Computed values

With r²SCAN, we obtain for hexagonal Ga6Ni4Sr [P-6m2] an Im ε_inter at ħω = 3 eV of 11 and an Im ε_inter at ħω = 5 eV of 8.1.
Calculations on Sr2Au3Zn6 [P-62m] with r²SCAN yield a n(Au 5d) per atom summed over filled states of 9.8, a centre of gravity of the occupied Au 5d states with respect to the Fermi energy of -4.95 eV, a n(Zn 3d) per atom summed over filled states of 10 and a centre of gravity of the occupied Zn 3d states with respect to the Fermi energy of -7.51 eV.
Calculations on the V_Hf defect in monoclinic ordered Sr0.75Ca0.25HfO3 [Pm] (direct coordinates 0.49 0.25 0.97, Wyckoff symbol 2c) with r2SCAN with HSE06 band edges yield an ε(0/-4) − Ev of 1.77 eV and an Ec − ε(0/-4) of 4.13 eV.
With r2SCAN+rVV10, we obtain for I41/amd WB(112) on Pnma LaAsTe(101) a closest atomic contact across the interface of 2.70 Å and an interface dipole potential step ΔV of 1.06 eV.
Calculations on rhombohedral SnMn2CdO6 [R3] with r2SCAN+U yield a Curie temperature (Tc) of 243 K, a mean-field ordering temperature of 348 K, a TCW of 307 K, a bandwidth of spin-wave excitations of 96 meV, a spin wave stiffness D of 105 meV Å² and an exchange stiffness of 2.9 pJ/m.
With r2SCAN+U+rVV10, we obtain for trigonal VSrCsBr6 [P312] an E_hull of 91 meV atom⁻¹ and a volumetric mass density of 3.48 g/cm3.
Calculations on rhombohedral K4Ge2Si3O12 [R-3c] with QSGW with the vertex yield a quasiparticle band gap from QSGW including vertex corrections of 7.43 eV and an Eg^dir (QSGW + vertex) of 7.43 eV.
With PBEsol, we obtain for the neutral V_Si defect in monoclinic ordered Sn0.25Ge0.25Si0.5O2 [P2/m] (48-atom simulation cell) (remark: doubtful: the moment doesn't fit the electron count, so bands are partly filled on this k-mesh) a total magnetization of the cell of 3.444 Bohr magnetons and a maximum local spin moment of 0.443 Bohr magnetons.
With r²SCAN, we obtain for orthorhombic HfLa3P4 [Cmmm] a σ_abs/V for a small spherical nanoparticle in water at λ = 400–700 nm of 11 μm²/μm³ and a σ_abs/V for a small spherical nanoparticle in water at λ = 700–1350 nm of 5.8 μm²/μm³.
Calculations on tetragonal Sn4CaSe5 [I4/m] with r2SCAN+rVV10 yield a modulus of elasticity in shear of 30 GPa and a Young's modulus of elasticity of 76 GPa.
With r²SCAN, we obtain for Ta3N5 [Cmcm] a highest lattice vibrational frequency of 954 cm⁻¹, a highest longitudinal-optic mode frequency at the Brillouin zone centre of 954 cm⁻¹, a mean phonon frequency of 401 cm⁻¹, a Debye temp. (from avg. phonon frequency) of 770 K, a largest phonon band gap of 0 cm⁻¹ and a zero-point vibrational energy of 74.7 meV atom⁻¹.
With r2SCAN+U shifted to the HSE06 gap, we obtain for tetragonal PdFeTeO6 [P42nm] an absorption threshold for vertical transitions at α = 10 μm⁻¹ of 1.48 eV and an ideal solar cell efficiency for a 0.5 μm thick absorber with direct absorption only of 30.6 %.
Calculations on ScTi2N3 [Immm] with r²SCAN yield a reflectivity for light of wavelength 450 nm of 14 %, a reflectivity for light of wavelength 550 nm of 24 %, a reflectivity for light of wavelength 633 nm of 71 % and a reflectivity for light of wavelength 650 nm of 76 %.
With r2SCAN+rVV10, we obtain for C8H6FNO [P21] an E_hull of 248 meV atom⁻¹, a cohesive energy of 5.23 eV atom⁻¹ and a volumetric mass density of 1.54 g/cm3.
Calculations on α-Fe2O3 with HLE17 yield a maximum local spin moment of 4.052 Bohr magnetons. Measurements on it find an ordered moment of 4.6 μB (for Fe).
With r2SCAN+U, we obtain for triclinic Co2Ca3Te2O12 [P1] a m*_DOS (electrons) of 13 m_0, an effective density of states in the conduction band at room temperature of 1.1e+21 cm⁻³, an E(next same-spin CB) − E(lowest CB) of 0.02 eV, an effective mass of a hole (m*h) of 4.9 m_0, a density of states effective mass of holes of 4.0 m_0 and a NV (300 K) of 2e+20 cm⁻³.
With r²SCAN, we obtain for the (210) surface of rock-salt CsF [Fm-3m] (ending in half a plane of CsF over CsF, from the bulk band edges) an E_vac − E_VBM of 5.7 eV.
Calculations on tetragonal HgSr2Li3Sb4 [P-4m2] with r2SCAN+rVV10 yield a spectral position of the reflectivity minimum of 610 nm and a reflectance at the dip of 31 %.
With r²SCAN, we obtain for cubic SnPdAg2 [F-43m] a bare plasma frequency ωpl of 7.43 eV, a root mean square (RMS) electron velocity on the Fermi surface of 10.9 ×10⁵ m/s and a ρ0λ product of 9.73 ×10⁻¹⁶ Ω m².
With r²SCAN, we obtain for marcasite FeS2 [Pnnm] (+2.4% uniaxial strain along [010]) an a-axis lattice constant of 4.421 Å, a unit-cell parameter b of 5.531 Å, a lattice constant c of 3.373 Å, a volumetric mass density of 4.831 g/cm3, a nearest-neighbor distance averaged over all atoms of 2.226 Å and a shortest Fe–X distance (X in the first shell) of 2.251 Å. As measured, FeS2 (marcasite, Pnnm) has a = 4.447, b = 5.429, c = 3.385 Å (single crystal, 160 K, Pnnm setting, single-crystal X-ray diffraction, on the paper's own axes). As measured, unstrained FeS2 (marcasite, Pnnm) has a density of 4.87 g/cm³ (298 K).
Calculations on cubic IrCo3Ti4As4 [P-43m] with LDA+U yield a median energy of optical excitations of 3.176 eV.
Calculations on monoclinic GaZnAgS3 [Cm] with r²SCAN yield an optical permittivity ε_opt of 6.04, a lattice contribution to the static dielectric constant of 2.99, an optical refractive index of 2.46, an optical birefringence of 0.057, a normal-incidence reflectivity from ε∞ of 0.178 and an electronic polarisability of 18.7 Å³ per formula unit.
Calculations on a CuAl(11-2) contact to Zn2SnO4(100) [spinel (110)] with r2SCAN+rVV10 with HSE06 band edges (remark: this method failed a lab check: a barrier's change between two metals on one substrate) yield an Ec − EF at the interface of -0.00763 eV and an EF − Ev at the interface of 2.82 eV.
With r²SCAN, we obtain for orthorhombic MgAgNaF4 [Imma] a m*_DOS (electrons) of 0.64 m_0, an effective density of states in the conduction band at room temperature of 1.3e+19 cm⁻³, an energy distance from the lowest conduction band to the next of 3.76 eV, an effective mass of a hole (m*h) of 13 m_0, a density of states effective mass of holes of 12 m_0 and a NV (300 K) of 1e+21 cm⁻³.